{"formula": "ilmenite-type CaSnO3(10-14)/BP(110)", "xc": "r²SCAN+rVV10", "work of separation [J/m²]": 1.80, "shortest distance across [Å]": 1.47, "interface dipole [eV]": -1.37}
{"formula": "CTe2", "sg": "Pbcn, No. 60", "case": "under an applied pressure of 0.5 GPa", "xc": "r²SCAN+D3(BJ)", "lattice constant a [Å]": 6.400, "lattice constant b [Å]": 8.180, "lattice constant c [Å]": 7.530, "density [g/cm³]": 4.503, "mean distance to the nearest neighbour [Å]": 1.904, "shortest distance from C to its first shell of neighbours [Å]": 1.904}
{"formula": "RbMn(NO2)3", "sg": "R3, No. 146", "xc": "r²SCAN+U", "Neel temperature [K]": 3.3, "mean field temperature [K]": 5.3, "Curie Weiss temperature [K]": -7.9, "magnon bandwidth [meV]": 0.59, "fastest magnon speed [km/s]": 0.28, "slowest magnon speed [km/s]": 0.14}
{"formula": "MgPd5In2", "sg": "I4/mmm, No. 139", "xc": "r2SCAN", "mean interband ε2 from 800 to 2500 nm": 26}
{"formula": "Mn2As3", "sg": "C2/m", "xc": "r2SCAN", "plasma frequency [eV]": 3.67, "rms Fermi velocity [×10⁵ m/s]": 5.93, "resistivity times mean free path [×10⁻¹⁶ Ω m²]": 23.3, "lowest plasma frequency [eV]": 2.99, "highest plasma frequency [eV]": 4.45, "resistivity times mean free path along best axis [×10⁻¹⁶ Ω m²]": 16.9}
{"formula": "(110) TaSbO4 surface", "sg": "Pnna, No. 52", "case": "terminated by O over O, O, Ta and O, from the bulk band edges", "xc": "r2SCAN", "surface electron affinity [eV]": 3.60}
{"formula": "AcRhSbO", "sg": "P4/nmm, No. 129", "xc": "r2SCAN", "interband ε2 (3 eV)": 8.5, "interband ε2 (5 eV)": 6.6}
{"formula": "Na3DyCl6", "sg": "P21/c, No. 14", "case": "interstitial Cl (Cl_i)", "xc": "DD-RSH-CAM", "remark": "4f levels left out", "transition level above valence band (+1/-1) [eV]": 3.05, "transition level below conduction band (+1/-1) [eV]": 5.83}
{"formula": "Pd2ZnIn", "sg": "Fm-3m, No. 225", "xc": "r2SCAN", "plasma frequency [eV]": 8.13, "rms Fermi velocity [×10⁵ m/s]": 10.8, "resistivity times mean free path [×10⁻¹⁶ Ω m²]": 8.12}
{"formula": "arsenopyrite-type RuSbTe", "xc": "r2SCAN", "rms displacement at 298 K (Ru, a) [Å]": 0.057, "rms displacement at 298 K (Ru, b) [Å]": 0.056, "rms displacement at 298 K (Ru, c) [Å]": 0.056, "rms displacement at 298 K (Sb, a) [Å]": 0.066, "rms displacement at 298 K (Sb, b) [Å]": 0.064, "rms displacement at 298 K (Sb, c) [Å]": 0.067}
{"formula": "Ag2CdGeCl6", "sg": "R3, No. 146", "xc": "r²SCAN+rVV10 shifted to the HSE06 gap", "refractive index at 589 nm (across c)": 2.14, "refractive index at 589 nm (along c)": 2.11}
{"formula": "MgZnHfO4", "sg": "Imma, No. 74", "case": "neutral Zn on the Hf site (Zn_Hf), supercell size: 28 atoms", "xc": "PBEsol", "net spin moment of the cell [μB]": 2, "largest spin moment on one atom [μB]": 0.250}
{"formula": "MgCu2-type ScNi2", "xc": "LDA", "volume [Å³ per atom]": 12.7, "measured": "volume = 13.72 Å³/atom (diffraction)"}
{"formula": "PbAcTaO6", "sg": "P-31c", "xc": "r²SCAN shifted to the HSE06 gap", "refractive index at long wavelengths": 2.07, "electronic permittivity": 4.28, "refractive index at 589 nm": 2.14, "birefringence at long wavelengths": 0.141, "birefringence at 589 nm": 0.169, "Abbe number": 20}
{"formula": "C18H20N4O4", "sg": "P1, No. 1", "xc": "r²SCAN+rVV10", "elastic constant (C45) [GPa]": -0.2, "elastic constant (C46) [GPa]": -1.2, "elastic constant (C56) [GPa]": -0.8}
{"formula": "B20 MnSi", "sg": "P213, No. 198", "xc": "LDA", "magnetic moment [μB per atom]": 0.30, "measured": "saturation moment per atom = 0.2 μB (cubic B20, single crystal, SQUID magnetometry)"}